PBEsol, with HSE06's band energies run on B3 MgS finished: percentage of hole resistivity due to acoustic phonon scattering (rounded to the nearest 5%) = 40 %, momentum relaxation time τm for holes = 8 fs, hole mobility along the highest-mobility axis (full matrix elements) = 8 cm2/V·s, thermopower magnitude at a hole density of 10¹⁸ cm⁻³ from the same model = 630 μV K⁻¹, density of states effective mass m*d of holes from HSE06 bands = 3.52 m0, weighted mobility of holes = 55 cm2/V·s
r²SCAN+rVV10 shifted to the HSE06 gap run on C18H12F2O6 in P21/c finished: real part of the refractive index for E ∥ b at 589 nm = 1.60, refractive index for 589 nm light polarised at an angle of 34° to the a-axis = 1.71, principal refractive index at 589 nm (axis inclined 25° to c) = 1.89
r2SCAN run on Hf4CuAu in P4/mmm, No. 123 finished: Vzz(Cu) = -4.97 ×10²¹ V/m², Cu quadrupolar asymmetry parameter ηQ = 0.00, modulus of the copper nuclear quadrupole coupling e²Qq/h = 26.4 MHz, Cu NQR frequency ν_NQR (highest line) = 13.2 MHz
r2SCAN run on chalcopyrite MgSiP2 in I-42d, No. 122, P 2p core level, reference: CoP, in space group 62 finished: core-electron binding energy (CEBE) measured from the VB top = 127.41 eV, core-level binding energy shift = -2.09 eV, ΔBE (initial-state contribution) = -2.81 eV, screening contribution to the core-level shift = 0.72 eV
r²SCAN+rVV10 with HSE06 band edges run on Ge2SiAs3 in C2/m, interstitial H, in the growth that favours it most finished: defect formation enthalpy with the Fermi energy at midgap = 1.78 eV
r2SCAN run on CaMg2MoN4 in Pmn21, No. 31 finished: electron Fröhlich coupling constant = 2.34, electron polaron stabilization energy = 184 meV, valence-band Fröhlich constant = 2.90, hole-polaron binding energy Eb = 230 meV, mean polar LO phonon energy = 76 meV
r²SCAN+rVV10 run on Cs3RbMo2S8 in P-3m1, No. 164 finished: energy above hull (E_hull) = 65 meV/atom, crystal binding energy relative to isolated atoms = 3.95 eV atom⁻¹, crystallographic density Dx = 3.24 g/cc
PBEsol run on SrAg4Sn in F-43m, No. 216 finished: atomic volume = 20.7 Å³ per atom
r²SCAN+rVV10 run on Ga4SnSb2Te in I-42m, No. 121 finished: rigidity modulus = 31 GPa, Young's modulus (Y) = 76 GPa
r2SCAN run on Ba2Ru2Ga5 in P4/mmm, No. 123 finished: occupation n_4p per Ga atom = 2.1, occupied Ga 4p band center relative to the Fermi level = -2.23 eV
r²SCAN+rVV10 run on Sr4SbTe2Br in I4/mmm finished: Vzz(Sb) = -5.38 ×10²¹ V/m², Sb quadrupolar asymmetry parameter ηQ = 0.00, modulus of the antimony nuclear quadrupole coupling e²Qq/h = 70.7 MHz, Sb NQR frequency ν_NQR (highest line) = 21.2 MHz, Vzz(Te) = 1.69 ×10²¹ V/m², Te quadrupolar asymmetry parameter ηQ = 0.00
r2SCAN run on Ti4V2Mo in R-3m, No. 166 finished: worst-axis ρ0λ = 20.1 ×10⁻¹⁶ Ω m²
r2SCAN run on W3Mo in Fm-3m, (111) surface, ending in half a plane of Mo over W finished: γ_surf = 3.75 J/m2
PET-OMat (a learned potential that was trained on PBE), at its own relaxed structure and not DFT's run on rhombohedral NiS finished: atomic volume = 13.8 Å³ per atom; vs lab value: volume 14.02 Å³/atom (diffraction)
PET-OMAD-S (machine-learned potential) run on Au2ZnSiTe4 in I-42m, No. 121 finished: E_form = -0.04 eV atom⁻¹
r²SCAN + spin-orbit coupling run on ScSb3Te6 in R-3m, No. 166 (remark: The undoped crystal's own electrons and holes change the coefficient by 10 μV/K or more up to 10¹⁸ per cm³ at 600 K and up to 10¹⁹ at 900 K, and the second set's often at heavier doping and lower temperature too. Those values, of which some even have their sign reversed, hang on the gap, and on giving electrons and holes the same relaxation time. r2SCAN usually makes a gap too narrow. HSE06 gives these bands a gap of 0.87 eV) finished: intrinsic σ/τ at 300 K = 1.5e-05 ×10¹⁸ per Ω m s, intrinsic σ/τ at 600 K = 0.022 ×10¹⁸ per Ω m s, intrinsic σ/τ at 900 K = 0.29 ×10¹⁸ per Ω m s
r2SCAN run on SnW2O8 in P2/c finished: rigidity modulus = 60 GPa, Young's modulus (Y) = 153 GPa
r2SCAN run on Mg2RhPd in P4/mmm finished: Vzz(Pd) = -3.61 ×10²¹ V/m², Pd quadrupolar asymmetry parameter ηQ = 0.00, modulus of the palladium nuclear quadrupole coupling e²Qq/h = 57.6 MHz, Pd NQR frequency ν_NQR (highest line) = 17.3 MHz
HSE06 run on a-O45.45Si36.36N18.18, missing O atom (VO), mean over sites (remark: this method failed its lab check in oxides; a learned potential made the glass; HSE06 spreads holes too much in silica) finished: (-/2-) double acceptor level above the valence band = 4.18 eV, (-/2-) double acceptor level below the conduction band = 1.27 eV, (2+/0) transition level above the valence band = 0.72 eV, (2+/0) transition level below the conduction band = 4.73 eV, (0/2-) transition level above the valence band = 4.47 eV, (0/2-) transition level below the conduction band = 0.99 eV
r²SCAN+rVV10 run on Cu2GeTe3(010) on top of SrGa4(101) finished: work of separation W_sep = 1.39 J/m2, minimum atom–atom distance between film and substrate = 2.48 Å, contact potential = 0.60 eV
HSE06 run on Ta2PdSb3 in P-4m2, No. 115 finished: E_form = -0.23 eV atom⁻¹
r2SCAN run on Fe6Rh3N in R-3m, No. 166 finished: nearest-neighbour bond length d(Fe–N) = 1.93 Å, nearest-neighbour bond length d(Fe–Rh) = 2.62 Å
HSE06 run on NdBO3 in Pnma, No. 62 (remark: 4f levels left out) finished: calculated bandgap energy = 6.38 eV
r2SCAN run on TmCo2Ge2 in I4/mmm, No. 139 finished: occupation n_5d per Tm atom = 2.2, occupied Tm 5d band center relative to the Fermi level = -3.16 eV, occupation n_3d per Co atom = 7.9, occupied Co 3d band center relative to the Fermi level = -2.13 eV, occupation n_4s per Ge atom = 1.3, occupied Ge 4s band center relative to the Fermi level = -9.70 eV